First-principles data

According to r²SCAN, GaPO3Se in P1, #1 has a frequency of the most intense IR-active phonon of 1058 cm^-1, an IIR of the strongest band of 1057 km/mol, a total infrared absorption intensity of 4371 km/mol and a highest infrared-active longitudinal optical mode frequency of 1140 cm^-1. According to r²SCAN, intermetallic MoFeNiRh in I-4m2, #119 has a plasma energy ħω_p of 4.48 eV, an rms band velocity at the Fermi level of 4.14 ×10⁵ m/s, a ρ·λ of 11.3 ×10⁻¹⁶ Ω m², a minimum plasma frequency of 4.07 eV, a ħω_p (max) of 4.67 eV and a resistivity–mean free path product along the best axis of 10.6 ×10⁻¹⁶ Ω m². At the r2SCAN+U level, MnAl2TiO6 (manganese aluminum titanium oxide) in R3, #146 (at T = 300 K) shows a phonon thermal conductivity along the a axis of 10 W/mK, a lattice thermal conductivity along the b axis of 10 W/mK and a κph ∥ c of 9.7 W/mK. According to r²SCAN, SrScRh6B4 (strontium scandium rhodium boride) in Pmmm, #47 has a DOS at EF of 0.28 per eV per atom. According to r2SCAN+rVV10, MnPS3 in P-31m, #162 (at T = 600 K) has a v_median of heat carriers along the axis of largest κ of 2.9 km s⁻¹ and a median τph (heat carriers, highest-κ direction) of 5.6 ps. At the HSE06+SOC level, hole-type charge carriers in Ca3Al2O6 (calcium aluminum oxide) in I4/mmm, #139 shows a maximum power factor divided by relaxation time at 300 K of 6.2 ×10¹⁰ W/(m K² s), a maximum power factor divided by relaxation time at 600 K of 14 ×10¹⁰ W/(m K² s) and a maximum power factor divided by relaxation time at 900 K of 26 ×10¹⁰ W/(m K² s). According to r2SCAN with HSE06 band edges, a Li substitutional on Sr in SrMg3SiN4 in I4_1/a, #88 (remark: further charges may be stable) has a (0/-) thermodynamic transition level above the valence band edge of 0.61 eV and a (0/-) thermodynamic transition level below the conduction band edge of 3.15 eV. At the HSE06 level, intermetallic ScPt2Cd in P4/mmm, #123 (constrained to the ScPt2Zn lattice) shows a calculated energy gap of 0.0 eV. At the r2SCAN+U level, Ba2CaCr2O6 (barium calcium chromium oxide) in I4/mmm, #139 shows an effective mass of electrons of 0.90 m_e. According to r²SCAN, CuTiF6 (copper titanium fluoride) in P-31c, #163 has a spin polarization ratio near the Fermi energy of -100 % and a maximum local spin moment of 0.822 μ_B. As measured, GaPO4 (P3121) has a band gap of 7.1 eV. According to GW (G0W0@r2SCAN), α-GaPO4 has a calculated Eg^dir of 8.45 eV, a spectral weight of the quasiparticle peak at the VBM of 0.81, a Z_CBM of 0.86, a calculated band gap in the presence of spin-orbit coupling of 8.31 eV and a calculated min. direct gap (incl. SOC) of 8.45 eV. In experiments on Cr3C2 (Pnma), the formation enthalpy is -87.8 kJ/mol (orthorhombic, 298 K). At the HSE06+D3 level, Cr3C2 (chromium carbide) in Pnma, #62 shows a formation energy per atom of 0.2 eV/atom. At the r²SCAN level, the (10-10) surface of Pd2Sn in P-62m (6.4 Å film) shows a surface energy γ of 1.3 J/m2. At the r2SCAN+rVV10 level, Rh (111) deposited on CaO (001) (remark: this method failed a lab check: a work of adhesion's change between two substrates) shows an interface separation energy of 1.17 J/m2, a work of adhesion (capped at twice the metal surface energy) of 1.17 J/m2 and a wetting angle θ of 124 °. According to r²SCAN, CrGeOS in Cm, #8 has a shortest Ge–O bond length of 1.81 Å, a shortest Cr–O bond length of 2.00 Å and a shortest Ge–S bond length of 2.46 Å. According to r²SCAN, the (0 0 1) facet of intermetallic TaVMo in Imma, #74 has a work function Φ of 3.9 eV.